Within GGA-PBEsol, Mg2Hg3Te5 [I-4m2] is found to have a softest optical mode frequency at q = 0 (negative if unstable) of 20.20 1/cm. Ag1 In1 Mg2 S4 [I-42m] was studied in r²SCAN, where its average phonon frequency of the Ag atoms equals 68 1/cm, its average phonon frequency of the Mg atoms equals 255 1/cm, its average phonon frequency of the In atoms equals 126 1/cm and its average phonon frequency of the S atoms equals 245 1/cm. Within PBE0, Be on Ga's site next to Li on Ga's site in β-Ga2O3 [C2/m] (remark: the host may rearrange around Be_Ga–Li_Ga(+2)) is found to have an E_bind (isolated defects minus complex) for (Be_Ga–Li_Ga)•• formed from Be_Ga• + Li_Ga• of 0.58 eV. ilmenite-type MnNiO3 [R-3] (-2% biaxial strain in the (0001) plane) was studied in vdW-DF-cx, where its maximum spin magnetic moment on a single atom equals 2.355 μ_B. Measurements on unstrained MnNiO3 (R-3) find an ordered moment of 2.2 μB (for Mn, neutron diffraction). RbCaF3 [Pm-3m] was studied in r2SCAN+rVV10, where its volume equals 17.3 A^3/atom. Experiment gives it a volume of 17.56 Å³/atom (diffraction). Within r²SCAN, Sr2Rh4InAs3 [P-4m2] is found to have an absorption cross section per unit volume of a small sphere in water from 400 to 700 nm of 25 μm²/μm³ and an absorption cross section per unit volume of a small sphere in water from 700 to 1350 nm of 5.8 μm²/μm³. Cu2 O2 Sr1 [I4_1/amd] was studied in TM, where its calculated VBM–CBM gap equals 1.66 eV. Experiment gives it a band gap of 3.3 eV. Within r2SCANh, Al1 Li1 O4 Ti1 [Imma] is found to have a calculated VBM–CBM gap of 4.05 eV. Within r2SCAN+rVV10, a CdF2(110) [Fm-3m]/Ca3BiN(110) [Pm-3m] junction is found to have a W_sep of 2.54 J/m^2 and a shortest interfacial contact distance of 2.21 Å. Within r²SCAN, I8 In1 Ni8 O48 Pb7 [P1] is found to have a ρ of 6.64 g/cm³, a decomposition energy (negative if stable) of 5 meV/atom and a cohesive energy of the solid of 3.66 eV/atom. Within r²SCAN, Ag1 Au8 [I4/mmm] is found to have a volume of 17.5 A^3/atom. B2 Os3 Pu1 [P6/mmm] was studied in r²SCAN, where its DOS(EF) (with SOC) equals 0.66 per eV per atom. B1 C7 Cu8 O40 Sr16 [P1] was studied in r²SCAN, where its 2p orbital population per O atom (occupied states) equals 5.0 and its DOS-weighted average of E − EF over occupied O 2p states equals -3.70 eV. Within r2SCAN+rVV10, an Au(111) [Fm-3m]/Bi4Te3(10-14) [R-3m] junction (remark: this method failed a lab check: work of separation) is found to have a W_sep of 1.20 J/m^2. Within a dielectric-dependent hybrid + SOC, the SrxCa1−xTiO3 (x = 0.5)–KNbO3 heterointerface, pseudomorphic on YScO3(001) is found to have a valence band offset (Sr0.5Ca0.5TiO3 relative to KNbO3) of 0.114 eV, a calculated bandgap of Sr0.5Ca0.5TiO3 of 3.620 eV and a calculated bandgap of KNbO3 of 2.945 eV. Ag2 Ta5 W1 [P-4m2] was studied in HSE (remark: without LO-TO splitting), where its top zone-centre optical mode equals 226 1/cm. Al1 Ga3 N4 [Pm] was studied in HSE, where its ρ equals 5.454 g/cm³, its ⟨dNN⟩ equals 1.916 Å, its a-axis lattice constant equals 5.132 Å, its cell length b equals 3.164 Å, its c-axis lattice parameter equals 5.478 Å and its β (conventional cell) equals 90.03 degrees. Within r2SCAN+rVV10, As1 La4 Pt1 S2 [P2/m] is found to have a plasma energy of 2.19 eV, a root-mean-square Fermi velocity of 2.80 ×10⁵ m/s, a product of resistivity and mean free path of 30.5 ×10⁻¹⁶ Ω m², a minimum plasma frequency of 1.70 eV, a highest plasma frequency ωp in any direction of 2.52 eV and a resistivity scaling figure of merit ρλ for the best axis of 23.8 ×10⁻¹⁶ Ω m². Within r2SCAN + SOC, Y3In3TiS8 [R-3m] (remark: The undoped crystal's own electrons and holes change the coefficient by 10 μV/K or more up to 10¹⁹ per cm³ at 300 K, up to 10¹⁹ at 600 K and up to 10²⁰ at 900 K, and the second set's often at heavier doping and lower temperature too. Those values hang on the gap, and on giving electrons and holes the same relaxation time. r2SCAN usually makes a gap too narrow. HSE06 gives these bands a gap of 0.30 eV) is found to have an undoped Seebeck coefficient at 300 K of 63 μV K⁻¹, an undoped Seebeck coefficient at 600 K of 65 μV K⁻¹ and an undoped Seebeck coefficient at 900 K of 71 μV K⁻¹. La8As3Se5 [R-3m] was studied in r2SCAN+rVV10, where its optical dielectric constant (real part, 633 nm) equals 3.4 and its ε2 at 633 nm equals 1.4. O6 Si1 Sr1 Te1 [P312] was studied in r²SCAN, where its u_rms of O along c at 298 K equals 0.084 Å and its O RMS displacement ⊥ c at 298 K equals 0.075 Å. Na1 O3 Rb1 Ti1 [C2/c] (at 600 K) was studied in r²SCAN, where its median phonon group velocity (heat-carrying modes, minimum-κ direction) equals 2.2 km s⁻¹ and its median relaxation time τ of the heat carriers in the most thermally resistive direction equals 2.9 ps. Within r²SCAN, YTaO4 [Cmc21] is found to have a CBM effective mass of 1.60 m0. Within r2SCAN+rVV10 with HSE06 band edges, N on Se's site in Sr6SeS5 [C2/m] (in the growth that favours it most) is found to have a defect formation energy at mid-gap of 1.43 eV.